DFT results

| Crystal | Symmetry | Case | lab value | Theory | Remark | Result |
|---|---|---|---|---|---|---|
| NaCl-type sodium bromide | - | at 4 GPa | NaBr (Fm-3m) at ambient pressure: band gap = 7.7 eV (single crystal) | HSE06@PBE | - | calculated lowest direct bandgap 5.834 eV |
| TiIrSi | #62 | - | - | PBEsol | - | logarithmically averaged phonon energy ħω_log 18.6 meV; London magnetic penetration depth of the defect-free crystal 104 nm; ξ$_0$ (clean limit) 29 nm; relative spread of the superconducting gap Δ$_k$ across the Fermi surface 28 %; λ⟨ω²⟩ 383 meV² |
| Si$_2$BON$_3$ | #169 | - | - | r2SCAN | - | density 2.99 g/cm³; decomposition energy (negative if stable) 136 meV atom⁻¹; cohesive energy (E$_{coh}$) 6.24 eV/atom |
| manganese monosulfide | #194 | - | MnS (Fm-3m): formation enthalpy = -214 kJ/mol (298 K, thermochemical tables) | r2SCAN+rVV10 | - | E$_f$ -1.10 eV/atom |
| SiGe | P-6m2 | - | - | PET-OMAD-S (machine-learned potential) | - | elastic constant C$_{44}$ 39.81 GPa; VRH Poisson's ratio 0.246; theoretical Vickers hardness (H$_v$, empirical model) 6.971 GPa; polycrystalline longitudinal elastic wave velocity v$_l$ 5.897 km s⁻¹; polycrystalline transverse sound velocity 3.423 km s⁻¹; Debye temperature from elastic constants 408.4 K |
| SnSe, doped with 10^19 cm⁻³ Cu, grown at 500 °C with anion share 0.5 | - | - | - | VASP (PBEsol) | in holes, at the solubility limit | log10 of the maximum achievable doping in cm⁻³ 19.03 |
| lithium sulfocyanate | #12 | - | - | r2SCAN+rVV10 | - | E$_f$ -0.40 eV/atom |
| NaLaHgI$_6$ | #143 | - | - | r2SCAN with spin-orbit coupling | - | r2SCAN spin splitting at the valence band maximum 8 meV; Rashba spin-orbit coupling strength at the top of the valence band in r2SCAN 0.06 eV Å; single-axis spin fraction at the valence band edge in r²SCAN 100 %; overall single-axis fraction of the VBM spin texture (r2SCAN) 100 %; conduction-band-edge spin splitting calculated with r²SCAN 66 meV |
| Sr$_2$LaNbO$_6$ | #4 | - | - | r2SCAN | - | atomic volume 15.0 Å3/atom |
| indium oxide bromide | #59 | two-dimensional structure, 2 layers | - | PBE+D3(BJ) | - | cleavage energy 0.23 J/m2 |
| Ni$_3$Fe$_2$Te$_2$O$_{12}$ | #146 | - | - | r2SCAN | - | maximum magnetic moment on an individual atom 3.87 μ_B; J$_s$ 0.00 T; ferromagnetic stabilization energy relative to the lowest competing magnetic order -87 meV per magnetic atom |
| BeZnSe2 | P3m1 | - | - | GW (G0W0 from PBE) | - | calculated bandgap energy 3.54 eV |
| LuCoSi$_3$ | #65 | - | - | r2SCAN | - | atomic volume 15.6 Å3/atom |
| Th3Pd2Ga9 | Immm | - | - | r2SCAN | - | atomic volume 19.4 Å3/atom |
| Li$_2$PNO$_2$ | #36 | +3% biaxial strain in the (010) plane | - | PBEsol | - | static k value 7.0 |
| PNH$_3$Cl$_3$ | #11 | - | - | r2SCAN+D4 | - | net spin moment 0.00 μB per atom |
| Li2LuInO4 | I-4m2 | - | - | PBE | - | G$_{VRH}$ 42.52 GPa; E$_{VRH}$ 110.6 GPa; elastic constant C$_{11}$ 190.6 GPa; elastic constant C$_{12}$ 162.9 GPa |
| B3N2As | I-4m2 | - | - | PET-OMAD-S (machine-learned potential) | - | E$_f$ -0.34 eV/atom |
| ordered CsI$_{0.75}$Cl$_{0.25}$ | #123 | - | - | r2SCAN | - | atomic volume 45.5 Å3/atom |
| Ca$_3$MgSe$_4$ | #139 | - | - | HSE06 | - | calculated direct band gap 3.16 eV; density 3.84 g/cm³; decomposition energy (negative if stable) 37 meV atom⁻¹ |
| MgSiS3 | R-3 | - | - | PBEsol | - | orientationally averaged effective hole mass (harmonic average) 0.666 m_e; G$_{VRH}$ 45.05 GPa; E$_{VRH}$ 114.9 GPa; elastic constant C$_{11}$ 163.2 GPa; elastic constant C$_{12}$ 65.96 GPa |
| Th(UO$_2$)$_6$(SO$_4$)$_8$ | #202 | - | - | r2SCAN | - | atomic volume 20.6 Å3/atom |
| ordered Cs$_2$CdBr$_{1.5}$Cl$_{2.5}$ | #6 | - | - | r2SCAN+rVV10 | - | density 3.81 g/cm³; decomposition energy (negative if stable) 50 meV atom⁻¹; cohesive energy (E$_{coh}$) 3.04 eV/atom |
| Ca$_2$TiSnO$_6$ | #123 | - | - | PBE0 | - | calculated bandgap energy 4.12 eV |
| BaZnF$_2$Cl$_2$ | #166 | - | - | HSE06@PBE | - | calculated lowest direct bandgap 5.422 eV |
| LiBGeO$_4$ | #82 | - | volume = 9.99 Å³/atom (diffraction) | PET-OMAD-S (machine-learned potential) | - | atomic volume 10.0 Å3/atom |
| AgSc$_3$Ru$_2$Te$_3$ | #44 | - | - | HSE06 | - | calculated direct band gap 0.27 eV |
| antimony(III) sulfide | #166 | - | Sb2S3 (black, Pnma): density = 4.6 g/cm³ (298 K) | r2SCAN+D4 | - | density 4.60 g/cm³ |
| Sr$_2$Nb$_5$O$_9$ | #123 | - | - | r2SCAN+rVV10 | - | density 6.32 g/cm³; decomposition energy (negative if stable) 12 meV atom⁻¹; cohesive energy (E$_{coh}$) 6.81 eV/atom; total DOS at the Fermi energy 0.14 per eV per atom |
| In$_2$O$_2$(CO$_3$) | #8 | - | - | r2SCAN | - | density 5.40 g/cm³; decomposition energy (negative if stable) 43 meV atom⁻¹; cohesive energy (E$_{coh}$) 4.95 eV/atom |
| Sr$_3$As$_{11}$P$_3$ | #4 | - | - | r2SCAN+rVV10 | - | atomic volume 25.4 Å3/atom |
| AgLaS | P4/nmm | - | - | r2SCAN | - | net spin moment 0.00 μB per atom |